Ag8Sn3 (space group C2/m) by r²SCAN → cell volume per atom 19.1 Å3/atom
HfIrNiSi2 (space group Cccm) by GGA-PBEsol → cell volume per atom 14.2 Å3/atom
Cu29MgO24(AsO4)4 (space group P-1) by r²SCAN → cell volume per atom 10.7 Å3/atom
BeLi2Br4 (space group I-42m) by TM → cell volume per atom 24.9 Å3/atom
Ti4InBiN2 (space group P-6m2) by r²SCAN → cell volume per atom 15.0 Å3/atom
W2Ti2S7Se (space group P3m1) by r²SCAN+D3(BJ) → cell volume per atom 18.8 Å3/atom
InAl4Sb5 (space group I-4m2), ε_biax = -2.4% in the (001) plane by r²SCAN+D3(BJ)-ATM → cell volume per atom 29.4 Å3/atom
C6H6INO (space group P21) by SevenNet-l3i5+D3(BJ) (machine-learned potential) → cell volume per atom 11.2 Å3/atom
CeRhGe3 (space group I4mm) by r²SCAN → cell volume per atom 19.5 Å3/atom
GdBiO2I2 (space group P4mm) by r²SCAN+rVV10 → cell volume per atom 24.3 Å3/atom
HfIr3 (space group P63/mmc) by r²SCAN → cell volume per atom 15.3 Å3/atom [measured: HfIr3 (Pm-3m): volume 15.13 Å³/atom (diffraction)]
Ag8AuZn2 (space group C2/m) by r²SCAN → cell volume per atom 16.7 Å3/atom
IrPt3Ni3 (space group R-3) by GGA-PBEsol → cell volume per atom 13.0 Å3/atom
KPH (space group P1) by GGA-PBEsol → cell volume per atom 23.9 Å3/atom
zirconium nitride iodide (ZrNI) (space group P4/nmm) by rVV10 → cell volume per atom 22.6 Å3/atom
Y3N2 (space group R-3m) by r²SCAN+rVV10 → cell volume per atom 18.3 Å3/atom
Ag8Mg3Ga4WF28 (space group P1) by r²SCAN → cell volume per atom 12.9 Å3/atom
Mg3PdAu2Ga3 (space group P-62m) by r²SCAN → cell volume per atom 17.1 Å3/atom
ZrOsGe (space group P-62m) by r²SCAN → cell volume per atom 16.6 Å3/atom
NaCoMnCl6 (space group C2/c) by r²SCAN+U → cell volume per atom 23.2 Å3/atom
ZnS (space group P42/mnm) by r²SCAN → cell volume per atom 20.6 Å3/atom [measured: ZnS (8-layer polytype, P63mc): volume 19.71 Å³/atom (diffraction)]
Ba2PbOsO6 (space group C2/m) by r²SCAN → cell volume per atom 15.9 Å3/atom
CaY2Au2AgIn3 (space group Amm2) by r²SCAN → cell volume per atom 23.1 Å3/atom
Zr6MnInBi (space group P-6) by r²SCAN → cell volume per atom 21.9 Å3/atom
Nb2RuIrO8 (space group Imm2) by MACE-MPA-0 (machine-learned potential) → cell volume per atom 11.6 Å3/atom
CsNbCl6 (space group R-3), at 2 GPa by r²SCAN (remark: doubtful: two programs disagree under PBEsol) → cell volume per atom 26.6 Å3/atom
TlLa2FeO6 (space group P21/c) by r²SCAN+U → cell volume per atom 13.7 Å3/atom
Ca4PbTe5 (space group I4/mmm) by PET-OMAD-S (machine-learned potential) → cell volume per atom 31.7 Å3/atom
Hf2MoIr (space group Fm-3m) by r²SCAN → cell volume per atom 17.5 Å3/atom
NiSn (space group Pm-3m) by SevenNet-0 (machine-learned potential) → cell volume per atom 16.3 Å3/atom [measured: NiSn (P63/mmc): volume 18.18 Å³/atom (diffraction)]
Ca4RuIrRh2N4 (space group Fmmm) by HSE → cell volume per atom 15.8 Å3/atom
CrBO3 (space group R-3c) by r²SCAN → cell volume per atom 8.6 Å3/atom [measured: volume 8.59 Å³/atom (diffraction)]